thiospinel manganese thiochromite; HSE06; Mn spin moment 4.30 μB; Cr spin moment 2.93 μB; vs measured: ordered moment = 4.7 μB (powder, for Mn, 4.2 K, neutron diffraction), ordered moment = 3 μB (powder, for Cr, 4.2 K, neutron diffraction)